PrBi7Zr6O24 (No. 1) / the Hubbard-I limit (on PBEsol, with multiplets scaled to measurement) / f ion's valence in the Hubbard-I limit: 3 / energy to bring an electron from the filled bands into the f shell, in the Hubbard-I limit: 5.2 eV